How well do first-principles methods describe Ba2TiO4 (P21/c)?

Density. Calculations give 5.18 g/cm³ with r2SCANh, 5.16 g/cm³ with r2SCAN meta-GGA, 5.25 g/cm³ with r2SCAN+rVV10, 5.14 g/cm³ with r2SCAN+U, 5.29 g/cm³ with DFT (PBEsol) and 5.15 g/cm³ with HSE06 hybrid DFT. Measurements give 5.3 g/cm³ (pycnometric).

Heat capacity at 300 K. Calculations give 145.6 J/(K mol Ba2TiO4) with r2SCAN meta-GGA. Experiment gives 36.48 cal/(mol K) (heat capacity, 298 K) and 145.59 J/(mol K) (heat capacity, 298 K).

Formation energy. Calculations give -3.286 eV/atom with r2SCAN meta-GGA, -3.123 eV/atom with HSE06 hybrid DFT, -2.952 eV/atom with MACE-MPA-0 (a learned potential that was trained on PBE), at its own relaxed structure and not DFT's, -3.034 eV/atom with DFT (PBE), -2.999 eV/atom with PET-OMat (a learned potential that was trained on PBE), at its own relaxed structure and not DFT's, -3.094 eV/atom with DFT (PBEsol), -3.23 eV/atom with optB86b-vdW, -3.331 eV/atom with DFT-LDA, -2.897 eV/atom with revPBE, -3.306 eV/atom with PET-MAD (a learned potential that was trained on r2SCAN), at its own relaxed structure and not DFT's, -3.049 eV/atom with revTPSS, -3.319 eV/atom with r2SCAN+D3, -3.305 eV/atom with r2SCANh and -3.005 eV/atom with revPBE+D3. In the lab it is -2243 kJ/mol, or -3.321 eV per atom (formation enthalpy).

Volume. Calculations give 18.19 Å³/atom with DFT (PBE), 17.77 Å³/atom with r2SCAN meta-GGA, 17.77 Å³/atom with revPBE+D3, 17.69 Å³/atom with r2SCANh, 17.68 Å³/atom with MS2, 17.53 Å³/atom with r2SCAN+D3, 17.59 Å³/atom with AM05, 17.32 Å³/atom with DFT (PBEsol), 19.01 Å³/atom with vdW-DF2, 17.78 Å³/atom with PBE0, 17.82 Å³/atom with r2SCAN+U, 17.66 Å³/atom with SCAN, 17.81 Å³/atom with HSE06 hybrid DFT and 16.7 Å³/atom with DFT-LDA. In the lab it is 17.65 Å³/atom (diffraction).